Computed values

Within PBEsol, Zr$_3$TiBi$_2$Sb$_2$ (#156) is found to have a bulk modulus of 95 GPa. Kr (krypton) (#229) was studied in rVV10, where its energy relative to the fcc structure equals 7.32 meV/atom. Ca$_5$FeO$_6$ (#12) was studied in r2SCAN+U, where its mean electron effective mass equals 1.10 m_e. W2Si (Fddd) was studied in PBEsol+DMFT at 600 K with a fixed double counting, where its magnetic ions' share of the states at the poorer edge of the gap by DMFT, taken as 0 if there is no gap or a wide band sets it equals 0.00 %. HfTi$_2$Si (#63) was studied in r²SCAN, where its resistivity times mean free path along worst axis equals 35.0 ×10⁻¹⁶ Ω m². Na$_3$YU$_2$Te$_6$ (#12) was studied in r2SCAN+rVV10, where its mean Bader basin volume (Na) equals 10.1 Å³, its mean Bader basin volume (Y) equals 16.7 Å³, its mean Bader basin volume (U) equals 24.4 Å³ and its mean Bader basin volume (Te) equals 48.7 Å³. Hf6SnBi2 (P-62m) (P-62m order with 42% unlike pairs) was studied in PBEsol, where its formation energy equals -0.18 eV/atom. SrSnBi$_2$ (#123) was studied in r2SCAN+rVV10, where its width of hyperbolic range equals 0.00 eV and its mean interband ε2 from 800 to 2500 nm equals 46. Within r2SCAN+rVV10, Cs$_2$PbNp$_2$Se$_6$ (#12) is found to have a net magnetic moment of 0.00 μB/atom. YWN3 (Pmc21) was studied in HSE06, where its theoretical band gap equals 2.45 eV. Within LDA, Al$_3$P$_2$As (#156) (+0.75% biaxial strain parallel to (0001)) is found to have a theoretical band gap of 1.38 eV. Conduction-band electrons in NaBC$_6$H$_3$F$_5$ (#4) was studied in r2SCAN with spin–orbit coupling, where its Seebeck coefficient at 300 K (doping 1e+18 per cm³) equals -450 μV/K, its Seebeck coefficient at 300 K (doping 1e+19 per cm³) equals -256 μV/K and its Seebeck coefficient at 300 K (doping 1e+20 per cm³) equals -93 μV/K. Ba$_3$In$_2$Sb$_4$ (#12) was studied in r2SCAN+rVV10, where its absorption of a small sphere in water (400 to 700 nm) equals 11 μm²/μm³ and its absorption of a small sphere in water (700 to 1350 nm) equals 1.9 μm²/μm³. Experiment gives VO(AsO4) (P21/c) a volume of 11.92 Å³/atom (298 K, diffraction). Within r²SCAN, VO(AsO$_4$) (vanadyl arsenate) (#14) is found to have a volume of 12.2 Å³/atom. A Li atom occupying a Mg lattice site in MgAl$_2$Se$_4$ (#166) (at the allowed chemical potentials that minimize its formation energy) was studied in r2SCAN+rVV10 with HSE06 band edges (remark: further charges may be stable), where its formation energy with Fermi level at valence band top (charge 0) equals 1.06 eV and its formation energy with Fermi level at valence band top (charge -1) equals 1.70 eV. VHfTaC3 (Imm2) was studied in HSEsol, where its volume equals 10.6 Å³/atom. Within r2SCANh, W$_{17}$O$_{47}$ (#10) is found to have a net magnetic moment of 0.03 μB/atom. Within r2SCAN+rVV10 shifted to the HSE06 gap, Rb2Ag2PuS4 (C2/m) is found to have a theoretical onset above band gap of 0.28 eV, an onset of direct absorption at 10 per μm of 1.62 eV, a direct absorption at 589 nm of 12 per μm and an efficiency of an ideal solar cell 0.5 μm thick by direct absorption of 24.9 %. Magnéli phase Ti6O11 (P-1) was studied in r2SCAN+U, where its net magnetic moment equals 0.00 μB/atom. YIn(AsO$_4$)$_2$ (#119) (T/K = 600) was studied in r²SCAN, where its lattice thermal conductivity equals 3.0 W/(m K), its isotopically pure lattice thermal conductivity equals 3.0 W/(m K), its lattice thermal conductivity in 100 nm grains equals 2.6 W/(m K), its lattice thermal diffusivity equals 1.0 mm²/s, its isochoric heat capacity equals 2.98 MJ/(m³ K) and its heat capacity weighted anharmonic linewidth percent of frequency equals 4.8. DyHoO$_2$Te (#11) was studied in r²SCAN, where its distance to the next valence band equals 0.24 eV. Sc$_2$WN$_4$ (#63) was studied in r²SCAN, where its density equals 6.32 g/cm³ and its cohesive energy equals 6.40 eV/atom. a RuIn$_3$ (100) (P4$_2$/mnm)/SrO (100) (Fm$\bar{3}$m) junction was studied in r2SCAN+rVV10, where its work of separation equals 0.876 J/m², its shortest distance across equals 2.29 Å and its interface dipole equals 2.58 eV. NbMoWReSe$_8$ (#25) (+1.5% biaxial strain parallel to (010)) was studied in optB88-vdW, where its theoretical band gap equals 0.00 eV.